Formula & Symmetry & System & experiment & Method & Remark & Result \\
\hline
Cl6 Na1 Sc1 Zn1 & P$\bar{3}$1c, #163 & - & - & r2SCAN+rVV10 shifted to the HSE06 gap & - & zero-frequency electronic refractive index 1.79; electronic part of the relative permittivity (ε$_{el}$) 3.21; 589 nm refractive index 1.82; double refraction at long wavelengths 0.029; birefringence Δn at 589 nm 0.033; Abbe value 34 \\
monoclinic ZrO$_2$ & P2$_1$/c, #14 & scandium-hydrogen pair ($\mathrm{Sc_{Zr}}$–$\mathrm{H_{i}}$) & - & HSE06 & - & magnetic moment (q = +1) 1 μB; magnetic moment (q = 0) 0 μB; magnetic moment (q = -2) 0 μB \\
F3 In2 & P$\bar{1}$, #2 & - & - & r2SCAN shifted to the HSE06 gap & - & n (λ = 589 nm, E at 40° to b) 1.71; n (λ = 589 nm, E at 32° to a) 1.69; index of refraction at 589 nm for light polarized 27° from the c-axis 1.91 \\
Ba2MnTeO6 & Fm-3m & - & - & r²SCAN & not the ground state & magnetic moment per atom 0.50 μB per atom \\
Ca1 Cu2 Ge2 & P4/nmm, #129 & - & - & r²SCAN & - & reflectance dip wavelength 460 nm; reflectance at the dip 29 % \\
Cu2 Hf1 Mg1 Te4 & I$\bar{4}$2m, #121 & - & - & PBEsol & - & calculated band gap 0.86 eV \\
NASICON-type KZr$_2$(PO$_4$)$_3$ & - & calculated at 300 K & - & r²SCAN & - & volumetric heat capacity at constant volume 1.87 MJ/(m³ K) \\
Bi3 Hf5 Zn1 & P6$_3$/mcm, #193 & - & - & r²SCAN & - & DOS(E$_F$) 0.39 per eV per atom \\
BaPt(SO4)2 & C2/m & - & - & r²SCAN & - & maximum phonon frequency 1302 cm^-1; highest zone-centre LO frequency 1300 cm^-1; phonon band center 474 cm^-1; T$_D$ derived from the average phonon frequency 910 K; largest phonon DOS gap 223 cm^-1; vibrational zero-point energy 88.2 meV/atom \\
VCo5 & C2/m & - & - & r²SCAN & doubtful & volumetric mass density 8.582 g/cc; avg. NN distance r$_{NN}$ 2.475 Å; unit-cell parameter a 7.966 Å; lattice parameter b 3.531 Å; unit-cell parameter c 5.023 Å; angle between the a and c axes of the conventional cell 108.8 deg \\
Ir1 Ru1 Y2 & P4/mmm, #123 & - & - & r²SCAN & - & heat of formation -0.61 eV atom⁻¹ \\
Ge1 P3 Te4 Y8 & R$\bar{3}$m, #166 & - & - & r2SCAN+rVV10 & - & germanium electric field gradient (V$_{zz}$) 0.78 ×10²¹ V/m²; quadrupole asymmetry parameter for germanium 0.00; Ge quadrupolar coupling constant C$_Q$ (absolute value) 3.69 MHz; highest zero-field quadrupole resonance frequency of the Ge nuclei 0.616 MHz; phosphorus electric field gradient (V$_{zz}$) -0.44 ×10²¹ V/m²; quadrupole asymmetry parameter for phosphorus 0.64 \\
α-TiNI & - & cerium incorporated on the titanium sublattice (CeTi) & - & HSE06 & further charges may be stable & (2+/0) level relative to the valence band maximum 0.08 eV; (2+/0) level's depth below the conduction band minimum 0.47 eV \\
InCu2Sn4 & R-3m & +2% biaxial strain in the (11-20) plane, other dimensions held & - & r²SCAN & - & lowest zone-center optical phonon frequency (negative if imaginary) 48.05 cm^-1 \\
Ba2AgZn2 & Amm2 & - & - & r²SCAN & - & bare intraband plasma frequency ħω_p 3.88 eV; minimum Drude plasma frequency over polarization directions 3.47 eV; lowest-energy plasmon 8.08 eV; −ε$_1$/ε$_2$ at 633 nm 0.46; solar absorptivity of the opaque material 35 %; luminous transmittance T$_{lum}$ for a 10 nm thin film 35 % \\
As2 Ga1 K2 Na1 & Ibam, #72 & - & - & r2SCAN and r2SCAN+rVV10 & - & static k value 11.5 \\
Co(C$_5$H$_3$ON$_4$)(N$_3$)·H$_2$O & P2$_1$/c, #14 & - & - & r2SCAN+rVV10 & - & bulk modulus B 25 GPa \\
Co5 Ga6 Rh1 & Cmmm, #65 & - & - & r²SCAN & - & site-projected magnetic moment of Rh -0.06 μB \\
PrOBr & P4/nmm & Mg on Pr's site, in the growth that favours it most & - & r2SCAN+rVV10 with HSE06 band edges & - & formation energy (E$_F$ = E$_g$/2) 0.96 eV \\
Al1 Ge1 O3 & P$\bar{3}$1m, #162 & holes & - & HSE06+SOC & - & absolute Seebeck coefficient S(T = 300 K) at doping level N = 1e+18 cm⁻³ 478 μV K⁻¹; absolute Seebeck coefficient S(T = 300 K) at doping level N = 1e+19 cm⁻³ 284 μV K⁻¹; absolute Seebeck coefficient S(T = 300 K) at doping level N = 1e+20 cm⁻³ 117 μV K⁻¹; absolute Seebeck coefficient S(T = 300 K) at doping level N = 1e+21 cm⁻³ 51 μV K⁻¹ \\
NbO & Pm-3m & - & resistivity = 21 μΩ cm (295 K) & r²SCAN & - & electrical resistivity at 300 K 19.0 uOhm cm \\
Ac2 Mn1 Ra1 S5 & I4/mcm, #140 & - & - & r2SCAN+SOC & - & magnetic anisotropy constant K 0.16 MJ/m³; magnetic anisotropy ΔE 0.24 meV per magnetic atom \\
RhPdAgIn & F-43m & - & - & r²SCAN & - & bare intraband plasma frequency ħω_p 5.23 eV; −ε$_1$/ε$_2$ at 633 nm 0.20; solar absorptivity of the opaque material 41 %; luminous transmittance T$_{lum}$ for a 10 nm thin film 27 %; average interband contribution to Im(ε) in the 800–2500 nm range 26 \\
P1 Rb1 S2 Se1 & Immm, #71 & - & - & r2SCAN+rVV10 & - & specific heat capacity at constant volume c$_V$ (T = 298 K) 0.427 kJ/(kg K) \\
Rb2SrSnO4 & I-4 & - & - & r2SCAN shifted to the HSE06 gap & - & zero-frequency electronic refractive index 1.68; electronic part of the relative permittivity (ε$_{el}$) 2.84; 589 nm refractive index 1.72; double refraction at long wavelengths 0.027; birefringence Δn at 589 nm 0.027; Abbe value 31 \\
Ba2 I2 Mg1 S2 & I4/mmm, #139 & (100) slab, t$_{film}$ = 7.4 Å & - & HISS & - & calculated band gap 2.94 eV \\
NbVC2 & R-3m & - & - & r²SCAN & - & shear modulus 214 GPa; E 512 GPa; Poisson ratio (ν) 0.20; volumetric mass density 6.88 g/cc; bulk modulus (K) 283 GPa; A$_U$ 0.06 \\
LiCu4Sn & F-43m & - & - & r²SCAN & - & transport spin polarisation P$_t$ (negative for minority spin) 0.00 %; minimum plasma frequency over all directions 6.33 eV; free-carrier plasma frequency along the direction where it is highest 6.33 eV; resistivity–mean free path product 8.8 10⁻¹⁶ Ω m²; resistivity–mean free path product along the most favorable axis 8.8 10⁻¹⁶ Ω m²; ρλ along the worst axis 8.8 10⁻¹⁶ Ω m² \\
ordered In$_{0.75}$Al$_{0.25}$P & R$\bar{3}$m, #166 & [0001] axis strained uniaxially by -3% & - & r²SCAN & - & average Poisson strain 1.059 % \\
Cr1 Te2 Zr6 & P$\bar{6}$2m, #189 & - & - & r2SCAN+SOC & - & Cr orbital moment for magnetization along the c axis -0.034 μB; Cr orbital moment for magnetization along [120] -0.034 μB \\
Au14 Cr1 Mg1 & P4/mmm, #123 & - & - & r²SCAN & - & occupation n_3d per Cr atom 5.0; band center ε_3d − E$_F$ of occupied Cr states -1.62 eV; occupation n_5d per Au atom 9.8; band center ε_5d − E$_F$ of occupied Au states -4.49 eV \\
Mn1 O2 Se2 Y2 & C2/m, #12 & - & - & r²SCAN & - & average Y Bader charge 2.12 e; average Mn Bader charge 1.32 e; average O Bader charge -1.42 e; average Se Bader charge -1.36 e \\